formula  symmetry  case  method  volume [Å³/atom]  experimental value
Pd$_{6}$Ag$_{2}$BAs  #148  -  DFT-r2SCAN  15.6  -
Zr$_{3}$Co$_{4}$Ge$_{4}$  #71  -  DFT-r2SCAN  14.8  -
NaKSeS  P3m1  -  PET-MAD-S 1.6 (machine-learned potential)  28.6  -
CdAs4  P41212  -  r2SCAN+rVV10  24.1  -
Co2GaGe  Fm-3m  -  PET-OMat-S (machine-learned potential)  12.2  -
VMoP$_{2}$  #164  -  MACE-MPA-0 (machine-learned potential)  13.7  -
FeIn$_{5}$  #140  -  DFT-PBEsol  21.7  -
LaScGa$_{2}$  #123  uniaxially strained by -1% along [001]  HISS  22.4  -
CdHgZnSe$_{3}$  #44  -  DFT-PBEsol  26.3  -
Pu$_{2}$SbTe  #123  -  r2SCAN+rVV10  31.4  -
Ga3SbSe2Te4  Pm  -  r2SCAN+D3(BJ)  28.2  -
ordered Ba$_{0.2}$Ca$_{0.8}$Zn  #123  -  DFT-r2SCAN  26.0  -
ordered Ta$_{0.8}$Nb$_{0.2}$  #166  -  MACE-MPA-0 (machine-learned potential)  18.3  -
Sb$_{2}$AsS$_{2}$  #12  3 GPa  rVV10  23.8  Sb2AsS2 (C2/m) at ambient pressure: volume 24.04 Å³/atom (diffraction)
La4GePTe2  P2/m  -  r2SCAN+rVV10  31.5  -
CuZnGa$_{2}$  #63  -  DFT-HSE06  15.8  -
NiGeP  #14  -  DFT-r2SCAN  14.4  -
Ni$_{3}$Ga$_{2}$Zn  #164  -  SCAN  11.6  -
Rb$_{2}$Np$_{3}$IrO$_{12}$  #1  -  r2SCAN+U  17.7  -
Fe$_{8}$Ti$_{3}$O$_{16}$  #9  -  r2SCAN+U  11.1  -
BaSnZnSb$_{2}$  #36  1 GPa  BEEF-vdW  31.8  -
BaTi$_{6}$O$_{12}$  #87  -  r2SCAN+U  12.1  -
InGaS$_{3}$  #169  (0001) plane strained biaxially by -2%  DFT-PBEsol  22.7  -
Ag$_{2}$B$_{2}$Se$_{3}$S  #1  -  DFT-PBEsol  20.4  -